With HISS, we obtain for RbSbF3Br(010) (space group #2) (d_slab = 13.6 Å) a calculated smallest valence-to-conduction band gap at the same k-point of 5.386 eV.
With SCAN+rVV10, we obtain for ordered HfSn0.5Ge0.5O4 (space group #21) a calculated smallest valence-to-conduction band gap at the same k-point of 3.757 eV.
With r2SCAN, we obtain for HfZrPtS3Se3 (space group #8) a calculated smallest valence-to-conduction band gap at the same k-point of 1.060 eV.
Experimentally, unstrained Sb2S3 (Pnma) has a smallest direct gap of 1.72 eV (single crystal, direct, optical absorption). With HSE06+D3(BJ), we obtain for stibnite Sb2S3 (-0.75% biaxial strain parallel to (100)) a calculated smallest valence-to-conduction band gap at the same k-point of 1.953 eV.
With HSE03, we obtain for Ba3Ca3Bi2SbH3 (space group #155) (pressurized to 4 GPa) a calculated smallest valence-to-conduction band gap at the same k-point of 0.858 eV.
With rVV10, we obtain for Hf2ZrS2Se4 (space group P3m1) a calculated smallest valence-to-conduction band gap at the same k-point of 0.922 eV.
Experimentally, LuVO4 (I41/amd) has a band gap of 3.76 eV (optical absorption). With r2SCAN+D3(BJ), we obtain for scheelite-type LuVO4 a calculated smallest valence-to-conduction band gap at the same k-point of 2.943 eV.
Calculations on the (100) surface of KTlSe2 (space group I4/mcm) (12.0 Å film) with HSE12s+SOC yield a calculated smallest valence-to-conduction band gap at the same k-point of 2.174 eV.
Calculations on MgGa2O4 (space group Cmcm) (on the lattice of MgAl2O4) with r2SCAN0 yield a calculated smallest valence-to-conduction band gap at the same k-point of 7.535 eV.
Measurements on TiO2 (anatase, I41/amd) find a smallest direct gap of 3.5 eV. Calculations on TiO2 (space group #59) with HSE06 yield a calculated smallest valence-to-conduction band gap at the same k-point of 4.696 eV.
Calculations on Ga2Al3BAs6 (space group #8) ((010)-plane biaxial strain: +2.4%, cell clamped out of plane) with M08-SO yield a calculated smallest valence-to-conduction band gap at the same k-point of 3.279 eV.
With HSE06, we obtain for the (100) surface of La2NBi (space group P4/nmm) (9.5 Å film) a calculated smallest valence-to-conduction band gap at the same k-point of 0.888 eV.